Calculated properties

VFe3 (Pm-3m, #221) by PBEsol (remark: doubtful) => bulk modulus 245 GPa
ordered K0.2Na0.8Br (Immm, #71) by PET-OMat-S (machine-learned potential) => bulk modulus 17 GPa
TaRh (P4/mmm, #123) by r2SCAN => bulk modulus 257 GPa
Pd9AuGa2 (P4/mmm) by r2SCAN => bulk modulus 177 GPa
Sc4TiN5 (I4/mmm, #139) by r2SCAN => bulk modulus 226 GPa
Pt2SiGe2 (Cm, #8) by PET-OMat-S (machine-learned potential) => bulk modulus 88 GPa
zinc-blende BP (F-43m, #216) by rVV10 => bulk modulus 159 GPa; vs lab value: bulk modulus = 173 GPa
HfCo4Zn (F-43m) by PBEsol => bulk modulus 203 GPa
Ti3Cu4Si2 (P-62m, #189) by r2SCAN => bulk modulus 161 GPa
MgTi4S8 (R-3m, #166) by r2SCAN => bulk modulus 52 GPa
CaBi2MnO6 (R3, #146) by r2SCAN+U => bulk modulus 100 GPa
Ag2Ni2RhO6 (C2/m) by r2SCAN+U => bulk modulus 108 GPa
γ-Si3N4 (Fd-3m, #227) by r2SCAN => bulk modulus 322 GPa; vs lab value: bulk modulus = 290 GPa (cubic spinel (gamma), powder)
Sc8InS4 (I4/m, #87) by r2SCAN => bulk modulus 81 GPa
Ti3CrPt12 (P4/mmm) by r2SCAN => bulk modulus 249 GPa
Sc3TiIn4 (P4/mmm, #123) by r2SCAN => bulk modulus 77 GPa
KZn2(BO3)F2 (R32, #155) by r2SCAN => bulk modulus 34 GPa
Ti6BP2 (P-62m) by r2SCAN => bulk modulus 170 GPa
GeAl2ZrO6 (P-3m1, #164) by MACE-MPA-0 (machine-learned potential) (remark: doubtful: it relaxed to a cell whose proportions differ from the given one's by over 8%) => bulk modulus 159 GPa
Fe2Co4AlGa (P4/mmm), 1 + 1 superlattice by MACE-MPA-0 (machine-learned potential) => bulk modulus 214 GPa
LiMnP3O9 (P2_12_12_1, #19) by r2SCAN => bulk modulus 79 GPa
Ba2ErCl7 (P2_1/c, #14) by r2SCAN+rVV10 => bulk modulus 37 GPa
Rb2InBiI6 (R-3) by PBEsol => bulk modulus 13 GPa
AgAuSe (C2/m, #12) by r2SCAN => bulk modulus 32 GPa
CrMo2F9 (Cmcm) by r2SCAN+U => bulk modulus 33 GPa
Ti3MoGa2 (Cmmm, #65) by SevenNet-l3i5 (machine-learned potential) => bulk modulus 123 GPa
SrMg2InSi (I4mm) by r2SCAN => bulk modulus 47 GPa
Sr3GaN3 (P6_3/m, #176) by r2SCAN+rVV10 => bulk modulus 71 GPa
Co3Pd2 (P-3m1) by PET-OMat-S (machine-learned potential) => bulk modulus 181 GPa
Ca5Y3S8 (R-3m, #166) by r2SCAN => bulk modulus 74 GPa
Mg3ZnO4 (P4/mmm) by r2SCAN => bulk modulus 173 GPa
BaMgIn (P4/nmm, #129) by r2SCAN => bulk modulus 27 GPa